First-principles data

When Cs2NiAs2 (Cmcm) is calculated with HSE06, the computed direct band gap is 1.77 eV. When HfBr2Cl (Amm2) is calculated with HSEsol, the computed direct band gap is 1.01 eV, the crystal density is 4.85 g/cm³ and the decomposition energy (negative if stable) is 12 meV per atom. When ThZr$_{2}$F$_{12}$ (C2/m) is calculated with PBE0, the computed direct band gap is 8.94 eV, the computed band-gap energy (incl. SOC) is 8.91 eV, the crystal density is 5.18 g/cm³ and the decomposition energy (negative if stable) is -2 meV per atom. We ran HSE06 on Pb(SCN)2 (lead(II) thiocyanate) (C2/c, #15) and found that its computed direct band gap is 3.53 eV. We ran HSE06 on TlAgHfTe$_{3}$ (P2$_{1}$/m) and found that its computed direct band gap is 1.02 eV. We ran HSE06 on ZrIrSb (F-43m) and found that its computed direct band gap is 2.45 eV. Experimentally, it has a smallest direct gap of 1.9 eV (powder, diffuse reflectance). We ran HSE06 on BaCu2O2 (I41/amd) and found that its computed direct band gap is 2.58 eV. We ran HSE06 on CaSiF6 (calcium fluorosilicate) (Fm-3m, #225) and found that its computed direct band gap is 9.72 eV. We ran HSE06 on TlLuF$_{4}$ (Cmcm) and found that its computed direct band gap is 6.03 eV, its computed band-gap energy (incl. SOC) is 5.62 eV, its crystal density is 6.18 g/cm³ and its decomposition energy (negative if stable) is 1 meV per atom. When ZrOSe (P2$_{1}$3) is calculated with HSE06, the computed direct band gap is 3.62 eV. We ran HSE06 on Cs$_{3}$HgCd$_{2}$P$_{3}$ (Pmmn) and found that its computed direct band gap is 0.72 eV. We ran HSE06 on SrF$_{2}$ (P4$_{2}$/mnm) and found that its computed direct band gap is 8.40 eV. When Be$_{7}$O$_{6}$F$_{2}$ (Cm) is calculated with HSE06, the computed direct band gap is 9.12 eV. We ran HSE06 on CdSb2O4 (C2/m) and found that its computed direct band gap is 3.48 eV. We ran r2SCANh on CuGaO(PO$_{4}$) (C2/c) and found that its computed direct band gap is 3.23 eV and its crystal density is 4.88 g/cm³. We ran HSE06 on K$_{2}$MgH$_{4}$ (I4/mmm) and found that its computed direct band gap is 4.92 eV.